Calculated properties

Crystal & Space group & System & Method & Remark & Result & observed \\
\hline
Pu3Au4Zn2 & C2/m & - & DFT (r2SCAN) & - & resistivity times mean free path along worst axis 38.7 ×10⁻¹⁶ Ω m² & - \\
zircon-type ZrSiO4(100)/benitoite-type BaTiSi3O9(0001) interface & - & - & r2SCAN+rVV10 with HSE06 band edges & - & valence offset (film less substrate) -1.06 eV; conduction offset (film less substrate) 0.364 eV & - \\
(10-10) Zn6Au3Ca2 surface & P-62m, No. 189 & 19.8 Å thick film & DFT (r2SCAN) & - & mean distance to the nearest neighbour 2.649 Å; distance between the film's outermost nuclei 18.42 Å; shortest distance between two atoms 2.511 Å & - \\
Fe2Co3Al & Cmmm & - & DFT (r2SCAN) & - & formation energy -0.32 eV/atom & - \\
ScNH3Br3 & P-1, No. 2 & - & r2SCAN and r2SCAN+rVV10 & - & electronic permittivity 3.38; ionic permittivity 2.73; refractive index 1.84; birefringence 0.120; reflectance below the gap 0.087; electronic polarisability 16.1 Å³ per formula unit & - \\
SiGe4C & P3m1, No. 156 & under an applied pressure of 4.5 GPa & DFT-PBEsol & - & lowest optical phonon at the zone centre (negative if imaginary) 57.03 cm⁻¹ & - \\
(100) AuCu3-type Sn3Yb surface & - & outermost layer 2 Sn, subsurface YbSn & DFT (r2SCAN) & - & work function 4.36 eV & - \\
Sc2NiIn2Sn4 & Cmmm & - & DFT (r2SCAN) & - & plasma frequency 4.63 eV; rms Fermi velocity 6.36 ×10⁵ m/s; resistivity times mean free path 16.0 ×10⁻¹⁶ Ω m²; lowest plasma frequency 3.17 eV; highest plasma frequency 5.87 eV; resistivity times mean free path along best axis 10.4 ×10⁻¹⁶ Ω m² & - \\
MnCoGe & Ima2 & - & DFT (r2SCAN) & - & resistivity times mean free path along worst axis 50.7 ×10⁻¹⁶ Ω m²; spin polarisation of current 77 % & - \\
thallium gallium selenide & I4/mcm, No. 140 & - & r2SCAN+rVV10 & - & volume 25.9 Å³/atom & volume 26.01 Å³/atom (diffraction) \\
Fe15V4Ti4Si9 & R3m, No. 160 & - & DFT (r2SCAN) & - & density 6.98 g/cm³; energy above competing phases 56 meV/atom; cohesive energy 5.07 eV/atom; states at Fermi level 0.02 per eV per atom & - \\
V4C & I4_1/amd, No. 141 & - & DFT (r2SCAN) & - & states at the Fermi level per eV per atom of its element (V 3d) 0.60; states at the Fermi level per eV per atom of its element (C 2p) 0.050 & - \\
CuFe3P4O16 & Pm, No. 6 & - & r2SCAN+U & - & mean spins with what they induce (Cu) 2 μB & - \\
IrZrP & F-43m, No. 216 & - & MN15-L & - & calculated smallest direct gap 1.653 eV & - \\
CdRhKH6 & P312, No. 149 & - & DFT (r2SCAN) & - & hole mass (in the ab plane) 0.74 m_e; hole mass (along c) 3.4 m_e & - \\
InSc2 & P6_3/mmc, No. 194 & - & DFT (r2SCAN) & - & site moments (In) -0.05 μB & - \\
SnCr2Te4 & Fd-3m, No. 227 & - & r2SCAN+rVV10 & - & plasma frequency 2.28 eV; rms Fermi velocity 3.18 ×10⁵ m/s; resistivity times mean free path 31.7 ×10⁻¹⁶ Ω m²; spin polarisation of current 18 % & - \\
Be2CdSe3 & Cc, No. 9 & - & hybrid DFT (HSE06) & - & formation energy -0.83 eV/atom & - \\
In3Pt3Sr & Pmmn, No. 59 & - & DFT (r2SCAN) & - & interband ε2 (3 eV) 7.7; interband ε2 (5 eV) 5.9 & - \\
NpO3F2 & C2/m & - & r2SCAN+rVV10 & - & hole mass (along b) 6.5 m_e & - \\
Zr5CN4 & I4/m & (310) surface & DFT (r2SCAN) & - & work function 2.32 eV & - \\
ScSb3Se4Te2 & Pm, No. 6 & - & MACE-MPA-0+D3(BJ) (machine-learned potential) & - & volume 27.4 Å³/atom & - \\
Pt6Rh2Nb & P4_2/mnm, No. 136 & - & DFT (r2SCAN) & - & formation energy -0.41 eV/atom & - \\
Ag2BaP2 & I4/mmm, No. 139 & in the BaCu2P2 lattice & hybrid DFT (HSE06) & - & density of states within about 0.2 eV of the Fermi level 0.357 states/eV per atom & - \\
Ru3Nb2Ge2 & R3m, No. 160 & at T = 600 K & DFT (r2SCAN) & - & lattice thermal conductivity (a) 7.0 W/(m K); lattice thermal conductivity (b) 7.0 W/(m K); lattice thermal conductivity (c) 5.8 W/(m K) & - \\
HgAgLi2F6 & P1, No. 1 & - & DFT (r2SCAN) & - & electron effective mass 13.00 m_e & - \\
(11-22) W3V8Ti surface & P3m1, No. 156 & - & DFT (r2SCAN) & - & surface energy 3.01 J/m2 & - \\
CaMgGe & P-62m & - & HSE06 + spin-orbit coupling & - & undoped Seebeck coefficient (300 K) -179 μV/K; undoped Seebeck coefficient (600 K) -114 μV/K; undoped Seebeck coefficient (900 K) -111 μV/K & - \\
GaPt6Rh & Fmmm, No. 69 & - & DFT (r2SCAN) & - & bulk modulus 252 GPa & - \\
AuZnAg2F6 & P-1, No. 2 & - & DFT (r2SCAN) & - & energy above hull 80 meV/atom; cohesive energy 3.12 eV/atom; density 7.20 g/cm³; formation energy with spin-orbit coupling -1.528 eV/atom & - \\
Re4ThP2 & Cmmm, No. 65 & - & DFT (r2SCAN) & - & interband ε2 (3 eV) 34; interband ε2 (5 eV) 15 & - \\
ordered Sc0.125Ga0.875N & Cm, No. 8 & C(N) center, Wyckoff site 2a, x = 0.69, y = 0, z = 0.0 & hybrid DFT (HSE06) & further charges may be stable & transition level above valence band (+3/0) 0.50 eV; transition level below conduction band (+3/0) 2.88 eV; transition level above valence band (0/-1) 1.00 eV; transition level below conduction band (0/-1) 2.38 eV & - \\